Calculated properties

Compound; Space group; Case; expt.; Theory; Remark; Result
Cu3Al(021)/BaZrN2(001); -; -; -; r²SCAN+rVV10; this method failed a lab check: work of separation; ideal work of separation (W_sep) 1.56 J m⁻²
cubic ScF3; -; -; refractive index = 1.4 (single crystal, refractometry at 589 nm); BLYP; of the electrons alone, at long wavelengths; "refractive index 1.49; Δn 0.000"
Sr5Mn3O12F; P6_3/m, hexagonal; -; -; r²SCAN+U; -; "percent a-axis strain at 1% volumetric strain 0.37; percent change in lattice parameter c per 1% change in volume 0.27"
NaCl-type CdSe; -; Re dopant on a Cd site, substitution level 1/16; -; HLE17; doubtful: the moment doesn't fit the electron count, so bands are partly filled on this k-mesh; "total magnetic moment per cell 2.442 μ_B; largest single-site spin moment (m_max) 2.076 μ_B"
Sr2MnSn2O8; C2/m, monoclinic; evaluated at temperature T = 600 K; -; r²SCAN+U; -; "lattice heat conductivity 4.7 W/(m·K); lattice thermal conductivity without isotope scattering 4.7 W/(m·K); lattice thermal conductivity κL for 100 nm grains 3.2 W/(m·K); phonon thermal diffusivity Dph 1.7 mm²/s; ρc_v 2.76 MJ/(m³ K); anharmonic linewidth/frequency (heat-capacity-weighted, %) 2.9"
CsCeCuS3; Cmcm; holes; -; HSE06+SOC; -; "maximum power factor divided by relaxation time at 300 K 6.1 ×10¹⁰ W/(m K² s); maximum power factor divided by relaxation time at 600 K 16 ×10¹⁰ W/(m K² s); maximum power factor divided by relaxation time at 900 K 23 ×10¹⁰ W/(m K² s)"
BiGeTe3; P-31m, trigonal; -; -; r²SCAN+rVV10; -; CBM effective mass 0.20 mₑ
Ga3Al13; Amm2, orthorhombic; -; -; r²SCAN; -; "R(450 nm) 91 %; R(550 nm) 91 %; R(633 nm) 89 %; R(650 nm) 89 %"
O-Al-Si glass (25 at.% Al and 12.5 at.% Si, balance O); -; Cr dopant on a Si site, ⟨…⟩ over sites; -; HSE06; "this method missed its lab check; a learned potential made the glass; HSE06 spreads holes too much in silica; often inside a band"; "0 → +1 charge transition level above the valence band top, atoms fixed in the relaxed structure of charge state 0 -0.42 eV; vertical charge transition level below the CBM, charge 0 to +1 6.16 eV; -1 → -2 charge transition level above the valence band top, atoms fixed in the relaxed structure of charge state -1 6.54 eV; vertical charge transition level below the CBM, charge -1 to -2 -0.77 eV"
LuAu2; I4/mmm, tetragonal; -; -; OFR2; -; ΔHf -0.89 eV atom⁻¹
LaCo2As2; I4/mmm, tetragonal; -; saturation moment per atom = 0.2 μB (single crystal, 2 K, magnetization against field); r²SCAN; -; magnetization M 0.41 μB per atom
Cs2WO4; Pnma; (101) surface; -; r²SCAN+rVV10; -; surface energy 0.31 J m⁻²
Ti4As3; I-43d, cubic; -; -; r²SCAN; metallic, and in good metals electrons carry most of the heat; "Wiedemann–Franz estimate of κe at T = 300 K 6.2 W/(m·K); K/G 1.82; P-wave velocity VP 6.31 km s⁻¹; sound velocity vT (shear mode) 3.55 km s⁻¹; Debye sound velocity vD 3.95 km s⁻¹; Debye temperature TD 466 K; minimum lattice thermal conductivity 1.2 W/(m·K)"
Ag3Ni2RhO6; C2/m, monoclinic; -; -; r²SCAN+U; -; "plasma frequency 1.73 eV; rms electron group velocity at EF 1.97 ×10⁵ m/s; ρλ 34.9 ×10⁻¹⁶ Ω m²; minimum plasma frequency 1.42 eV; largest intraband plasma frequency 1.86 eV; resistivity scaling figure of merit ρλ for the best axis 30.3 ×10⁻¹⁶ Ω m²"
Pd4PtBi; C2/m; -; -; r²SCAN; -; "mean Bader charge on palladium atoms -0.10 e; mean Bader charge on platinum atoms -0.39 e; mean Bader charge on bismuth atoms 0.79 e"
CaAuSb; P6_3mc, hexagonal; (0001) surface, terminated by Au over Sb; -; r²SCAN; -; work function φ 5.09 eV